Computed values

rhombohedral LaAlO3 in R-3c, complex formed by a Ca atom occupying a La lattice site and a missing Al atom
functional: HSE06
remark: a level of Ca_La–v_Al may be missing
net magnetic moment of the defect with charge -4: 0 μB

LaLuO3 in Pnma
functional: HSE06
calculated min. direct gap: 6.36 eV
mass per unit volume: 8.19 g/cm^3
decomposition energy (negative if stable): 9 meV atom⁻¹
lab value: optical gap 5.6 eV (at an unstated temperature, on a single crystal)

Ti3Al0.75Si0.25C2 in P63/mmc, substitutionally disordered alloy
functional: r²SCAN
mixing energy: -0.3 meV atom⁻¹
alloy interaction parameter: -0.011 eV per shared site
mass per unit volume: 4.32 g/cm^3
relative volume of mixing ΔV_mix/V_Vegard: -0.1 %

Li2SeO4·H2O in P21
functional: r²SCAN
electric field gradient (EFG) V_zz at selenium nuclei: -1.51 ×10²¹ V/m²
selenium electric field gradient (EFG) asymmetry parameter: 0.20

Y2Mg3In3 in Pmmm
functional: r²SCAN
yttrium 4d occupation number per atom: 2.6
mean energy of the filled yttrium 4d states measured from the Fermi level: -1.47 eV
indium 5s occupation number per atom: 1.3
mean energy of the filled indium 5s states measured from the Fermi level: -5.46 eV
indium 5p occupation number per atom: 2.6
mean energy of the filled indium 5p states measured from the Fermi level: -2.12 eV

Ti5Ta2Rh in Fmm2
functional: r²SCAN
optical dielectric constant (real part, 633 nm): -1.8
absorptive part ε_2 of the complex permittivity for 633 nm light: 23

ZrSnSi2O7 in C2
functional: r²SCAN
average net Bader charge per Zr atom: 2.74 e
average net Bader charge per Sn atom: 1.54 e
average net Bader charge per Si atom: 3.33 e
average net Bader charge per O atom: -1.56 e

Y2VO4(PO4) in I-4m2
functional: r²SCAN
total magnetic moment per atom: 0.00 μB per atom

MnBi2O6 in P-31m
functional: PBEsol
remark: not the ground state
S-wave velocity of the polycrystalline material: 2.618 km s⁻¹
Debye temperature from elastic constants: 377.8 K

AlPSe3 in C2/m
functional: HSE06+D3(BJ)
calculated electronic band gap: 1.48 eV

(100) Pd5Au2O8 surface in Immm
functional: r²SCAN
surface energy σ: 0.13 J/m^2

Ag2Zn4Al3 in C2/m
functional: r²SCAN
ħω_p: 6.61 eV
root-mean-square Fermi velocity: 9.71 ×10⁵ m/s
ρλ: 11.7 ×10⁻¹⁶ Ω m²
ħω_p,min: 6.09 eV
plasma frequency along the direction where it is highest: 7.30 eV
resistivity × MFP along the best axis: 10.0 ×10⁻¹⁶ Ω m²

Cs4Ca3F10 in I4/mmm
functional: HSE06
calculated electronic band gap: 8.41 eV

HfNi2Pd in P4/mmm
functional: r²SCAN
E_form: -0.56 eV atom⁻¹

W2VS4Te2 in P3m1
functional: rev-vdW-DF2
atomic volume: 20.5 Å^3/atom

Ba2YInTe5 in Cmc21
functional: r²SCAN with spin–orbit coupling
remark: The undoped crystal's own electrons and holes change the coefficient by 10 μV/K or more up to 10¹⁸ per cm³ at 900 K, and the second set's often at heavier doping and lower temperature too. Those values hang on the gap, and on giving electrons and holes the same relaxation time. r2SCAN usually makes a gap too narrow. HSE06 gives these bands a gap of 1.14 eV
intrinsic σ/τ at 600 K: 0.00094 ×10¹⁸ per Ω m s
intrinsic σ/τ at 900 K: 0.028 ×10¹⁸ per Ω m s

C32H34 in P-1
functional: r²SCAN+rVV10
conduction-band effective mass: 7.60 mₑ

(121) orthorhombic TmVO3 surface
functional: r²SCAN
surface energy σ: 1.51 J/m^2

Hf4Mo in C2/m
functional: r²SCAN
calculated electronic band gap: 0.00 eV

Sc4MgPd2Zn in R-3m
functional: r²SCAN
K_0: 90 GPa

In3Ga2F9 in R-3c
functional: r²SCAN
unsigned quadrupole coupling constant (QCC) of Ga: 6.08 MHz
highest-frequency Ga NQR line: 3.04 MHz

FeNi2BeB2 in Fmm2
functional: r²SCAN
atomic volume: 8.3 Å^3/atom

Ba2RhPtBi4 in Amm2
functional: r²SCAN+rVV10
remark: metallic, and in good metals electrons carry most of the heat
B/G: 2.73
speed of sound (longitudinal): 3.00 km s⁻¹
S-wave velocity V_S: 1.49 km s⁻¹
average acoustic velocity: 1.67 km s⁻¹
T_D: 160 K
minimum phonon thermal conductivity: 0.34 W/(m·K)

C32H30Si2 in P-1
functional: r²SCAN+rVV10 shifted to the HSE06 gap
calculated absorption onset energy minus bandgap: 0.10 eV
absorption coefficient at 589 nm from direct transitions: 0.39 per μm
maximum theoretical PV efficiency for a 0.5-micrometer-thick absorber (direct absorption only): 19.7 %

C32H30O8S2 in P-1
functional: r²SCAN+rVV10
d_NN(H–O): 1.01 Å
d_NN(C–H): 1.08 Å
d_NN(C–O): 1.23 Å
smallest carbon–carbon separation d_min: 1.36 Å
d_NN(C–S): 1.77 Å

wurtzite-kesterite Cu2ZnSiS4, P atom occupying a Si lattice site
functional: r²SCAN with HSE06 band edges
ε(0/+) − E_v: 1.66 eV
donor ionization energy (0/+): 1.40 eV
acceptor ionization energy (-/0): 1.86 eV
E_c − ε(-/0): 1.19 eV
ε(2-/-) − E_v: 2.91 eV
E_c − ε(2-/-): 0.14 eV

SrLaAl in Pnma
functional: r²SCAN
total magnetic moment per atom: 0.00 μB per atom

ZnMnO2 in Pna21
functional: r²SCAN
mean local plus induced spin moment per Mn atom: 4.89 μB

perovskite BaZrS3 in Pnma
functional: perturbation theory (r²SCAN)
optical dielectric constant (AMSET input): 8.3

WMoSi2C4 in P3m1, +1% uniaxial strain along [0001]
functional: HSE06
electronic DOS in a window of about ±0.2 eV centered on the Fermi energy: 0.260 states/eV per atom
E(ε) − E(0): 1.613 meV atom⁻¹
axial stress under uniaxial loading (tensile positive): 4.712 GPa

SrCuRuO6 in C2
functional: r²SCAN+U
E_above_hull: 113 meV atom⁻¹
mass per unit volume: 4.80 g/cm^3

LaMgSn in Pnma
functional: r²SCAN
N(E_F) with SOC: 0.42 per eV per atom